monoclinic La6NSe3S2 (space group C2/m) | r2SCAN+rVV10 | average volume of lanthanum atoms by Bader partitioning 22.7 Å^3 | average volume of nitrogen atoms by Bader partitioning 18.4 Å^3 | average volume of selenium atoms by Bader partitioning 32.3 Å^3 | average volume of sulfur atoms by Bader partitioning 27.0 Å^3
orthorhombic ordered RbKSe0.5S0.5 (space group Pmn21) | mBEEF | atomic volume 35.2 Å³/atom
orthorhombic tin antimonide (SnSb3) (space group Pmm2) | r2SCAN+rVV10 | atomic volume 29.4 Å³/atom
YIr6B5 (space group C2/m) | r2SCAN meta-GGA | Fermi-level density of states 0.23 per eV per atom
Hf2ZrIn (space group I4/mmm) | r2SCAN meta-GGA | mean ε2 over 800–2500 nm (interband only, no Drude term) 40
CaC2N2Se2 (space group C2/c), +3.6% uniaxial strain along [010], other dimensions held | PET-OMat-S (machine-learned potential) | wavenumber of the lowest-lying optical phonon at the Brillouin zone centre (negative if imaginary) 34.88 cm^-1
In0.68Sn0.32O1.66 glass | r2SCAN with HSE06's shift (remark: a learned potential made the glass) | index of refraction (n) for 633 nm light 2.131
monoclinic calcium tantalum oxide (Ca3TaO6) (space group C2/m) | r2SCAN meta-GGA | total magnetic moment per atom 0.10 μB/atom
Ba2PdCu3Sn4 (space group P-4m2) | r2SCAN meta-GGA | PDOS(EF) of barium 5d orbitals per eV per atom of Ba 0.55 | PDOS(EF) of palladium 4d orbitals per eV per atom of Pd 0.30 | PDOS(EF) of copper 3d orbitals per eV per atom of Cu 0.12 | PDOS(EF) of tin 5s orbitals per eV per atom of Sn 0.058 | PDOS(EF) of tin 5p orbitals per eV per atom of Sn 0.56
monoclinic Sr2Ni(BO3)2 (space group C2/m) | r2SCAN+U | C11 242 GPa | C12 83.8 GPa | C13 54.3 GPa | C22 297 GPa | C23 59.1 GPa | C33 148 GPa
monoclinic ordered CaZr0.5Ti0.5O3 (space group P21/c) | r2SCAN meta-GGA | vibrational free energy at 50 K 62 meV atom⁻¹ | vibrational free energy at 100 K 61 meV atom⁻¹ | vibrational free energy at 200 K 53 meV atom⁻¹ | vibrational free energy at 298 K 36 meV atom⁻¹ | vibrational free energy at 600 K -50 meV atom⁻¹ | vibrational free energy at 1000 K -222 meV atom⁻¹
Tl3MnSe4 (space group I-43m) | r2SCAN+rVV10 | ΔHf -0.41 eV atom⁻¹
orthorhombic barium magnesium arsenide (BaMg2As2) (space group Fddd) | r2SCAN+rVV10 | theoretical minimum direct energy gap 1.18 eV
tetragonal scandium rhodium silver boride (Sc2Rh5AgB2) (space group P4/mbm) | r2SCAN meta-GGA | lightness in the CIE L*a*b* color space 79 | CIELAB red-green coordinate a* 1 | b* value 4 | chroma (C*ab) 4
Mg4CdIn3 (space group P4/mmm) | r2SCAN meta-GGA | Fermi-level density of states 0.40 per eV per atom
tetragonal intermetallic MoPd6Cu (space group P4/mmm) | r2SCAN meta-GGA | ΔHf -0.08 eV atom⁻¹
tetragonal sodium lithium palladium fluoride (NaLiPdF6) (space group P42nm) | r2SCAN meta-GGA | convex hull distance ΔE_hull 23 meV atom⁻¹ | atomisation energy per atom 3.59 eV atom⁻¹ | density 3.78 g/cm³
CsGaS2-mC16 | r2SCAN+rVV10 | electric field gradient (EFG) Vzz at cesium nuclei 6.64 ×10²¹ V/m² | η of the EFG at Cs 0.28 | abs(CQ) for Cs 0.551 MHz | highest NQR transition frequency for Cs 0.117 MHz | electric field gradient (EFG) Vzz at gallium nuclei -1.53 ×10²¹ V/m² | η of the EFG at Ga 0.14
monoclinic lanthanum yttrium titanium oxide (LaYTiO5) (space group P21/c) | r2SCAN meta-GGA | ΔHf -3.65 eV atom⁻¹
cubic gold vanadium selenide (Au3VSe4) (space group P-43m) | r2SCAN+rVV10 and r2SCAN | largest thickness-shear coupling k² 3.7 % | maximum e31,f of a clamped film 0.28 C/m2 | max. energy harvesting FoM 0.88 GPa
tetragonal barium manganese antimonide (BaMnSb2) (space group P4/nmm) | PET-OMat-S (machine-learned potential) | atomic volume 30.6 Å³/atom; vs observed: BaMnSb2 (I4/mmm): volume 31.22 Å³/atom (diffraction)
orthorhombic calcium gallium oxide (Ca3Ga4O9) (space group Cmm2) | the Bethe-Salpeter equation (on r2SCAN's bands, from G0W0's gap) | theoretical excitation energy of the lowest bright exciton (using the G0W0 quasiparticle gap) 4.94 eV
tetragonal BiCuSeO (space group P4/nmm), under an applied pressure of 6 GPa | HSE06 hybrid DFT | theoretical electronic band gap 1.41 eV; vs observed: BiCuSeO (ZrSiCuAs type, P4/nmm) at ambient pressure: band gap 0.8 eV (approximate)
monoclinic intermetallic Ni6CuZn3 (space group P21/m) | r2SCAN meta-GGA | PDOS(EF) of nickel 3d orbitals per eV per atom of Ni 0.83 | PDOS(EF) of copper 3d orbitals per eV per atom of Cu 0.18 | PDOS(EF) of zinc 3d orbitals per eV per atom of Zn 0.010
rhombohedral intermetallic BaY2Pt9 (space group R-3m) | r2SCAN meta-GGA | PDOS(EF) of barium 5d orbitals per eV per atom of Ba 0.40 | PDOS(EF) of yttrium 4d orbitals per eV per atom of Y 0.44 | PDOS(EF) of platinum 5d orbitals per eV per atom of Pt 0.57
cubic intermetallic YbPdAg4 (space group F-43m), at the lattice parameters of YbPdCu4 | MACE-MPA-0 (machine-learned potential) | wavenumber of the lowest-lying optical phonon at the Brillouin zone centre (negative if imaginary) -75.78 cm^-1
monoclinic scandium sulfide (ScS2) (space group P21/c) | r2SCAN+rVV10 | atomic volume 17.4 Å³/atom
Sr (111)/Al-terminated Ti3AlC2 (0001) interface | r2SCAN+rVV10 | ideal work of separation (W_sep) 1.51 J/m^2 | work of adhesion (lesser of the work of separation and twice the metal surface energy) 0.86 J/m^2 | equilibrium wetting angle θeq 0 ° | interfacial separation 2.67 Å
monoclinic Au3IrOF4 (space group P21) | r2SCAN meta-GGA | ΔHf -0.94 eV atom⁻¹
orthorhombic MnCoSi, +3% biaxial strain in (001), no Poisson relaxation | AM05+SOC | theoretical electronic band gap 0.00 eV
CoFeMnAl (space group Fm-3m), random mixed crystal | r2SCAN meta-GGA (remark: The cell didn't keep the structure that is given, since it was strained by 4%, so its values are those of a distorted form) | ΔHf -0.21 eV atom⁻¹
monoclinic ZrSe2S (space group P21/m) | r2SCAN+SOC | electronic band gap at the r2SCAN+SOC level 0.76 eV